Measured properties

[experimental] YHg3 (P63/mmc, 8 atoms per cell, diffraction): unit cell volume = 180.4 Å³, or 22.56 Å³ per atom
[experimental] Li15Si4 (I-43d, 76 atoms per cell): unit cell volume = 1220 Å³, or 16.05 Å³ per atom
[experimental] CoFe2Si (F-43m, Z = 4, polycrystal, 295 K, powder X-ray diffraction): unit cell volume = 179.4 Å³, or 11.21 Å³ per atom
[experimental] AsI3 (R-3, hexagonal axes, Z = 6): unit cell volume = 967.8 Å³, or 40.33 Å³ per atom
[experimental] MnCu2SnS4 (I-42m, 16 atoms per cell, single crystal, 300 K, single-crystal neutron diffraction): unit cell volume = 328.9 Å³, or 20.56 Å³ per atom
[experimental] MgFe2O4 (Fd-3m, 56 atoms per cell): unit cell volume = 588.5 Å³, or 10.51 Å³ per atom
[experimental] Na4Zr2Si3O12 (R-3c, hexagonal axes, Z = 6, diffraction): unit cell volume = 1621 Å³, or 12.87 Å³ per atom
[experimental] Co2FeSi (L2_1, Fm-3m, Z = 4, single crystal, Laue diffraction): unit cell volume = 181.3 Å³, or 11.33 Å³ per atom
[experimental] Pb8Cd(BO3)6 (R-3, hexagonal axes, Z = 3): unit cell volume = 1477 Å³, or 14.92 Å³ per atom
[experimental] Al4CO4 (Cmc21, Z = 4, diffraction): unit cell volume = 448.5 Å³, or 12.46 Å³ per atom
[experimental] MnAl6 (Cmcm, 28 atoms per cell): unit cell volume = 435.3 Å³, or 15.55 Å³ per atom
[experimental] ZrAl3 (I4/mmm, Z = 4, diffraction): unit cell volume = 277.4 Å³, or 17.34 Å³ per atom
[experimental] Co2VSn (L2_1, Fm-3m, 16 atoms per cell): unit cell volume = 213.8 Å³, or 13.37 Å³ per atom
[experimental] Cu2S (cubic, Fm-3m, Z = 4): unit cell volume = 178.3 Å³, or 14.86 Å³ per atom
[experimental] NdSb (B1, Fm-3m, Z = 4): unit cell volume = 252.6 Å³, or 31.57 Å³ per atom
[experimental] LiVSe2 (1T, P-3m1, 4 atoms per cell): unit cell volume = 70.59 Å³, or 17.65 Å³ per atom